Formula & Symmetry & System & Functional & Result & measured \\
\hline
A15 Nb3Ga & - & Sb_Ga, 1 in 8 & DFT-PBE & N(E) within ~0.4 eV of EF 1.189 states/eV per atom & - \\
LiMn2O4 & Imma, no. 74 & - & r2SCAN+U & computed Eg^dir 1.06 eV & LiMn2O4 (Fd-3m): band gap = 1.2 eV \\
HoPdSi & Pnma & - & DFT-PBE & enthalpy of formation -1.0 eV/atom & - \\
Li3S2 & P-3m1, no. 164 & gap: HSE06, wavelength: 350, thickness: 500 & r2SCAN with independent particles and HSE06's gap, at long wavelengths & independent-particle refractive index in the long-wavelength limit 1.94; IPA birefringence Δn(0) in the static limit 0.251 & - \\
HgZn2Se3 & Imm2, no. 44 & - & DFT-PBEsol & Hill shear modulus 22.95 GPa; isotropic Young's modulus in the Voigt–Reuss–Hill (VRH) scheme 61.17 GPa & - \\
LaVGe & I4/mmm, no. 139 & - & DFT-r2SCAN & volume 23 Å³/atom & - \\
InGaAlP3 & P3m1 & - & MACE-MPA-0 (machine-learned potential) & lowest q = 0 optical phonon frequency ν_opt (minus sign if imaginary) 61.01 1/cm & - \\
Li2MnN2 & P-3m1 & C substituting for N, 12.5% C & DFT-HSE06 & computed largest gap near EF 0.928 eV; computed E_LUMO − E_HOMO 0.210 eV; total spin moment per cell 11 Bohr magnetons; maximum site-projected spin moment 3.181 Bohr magnetons & - \\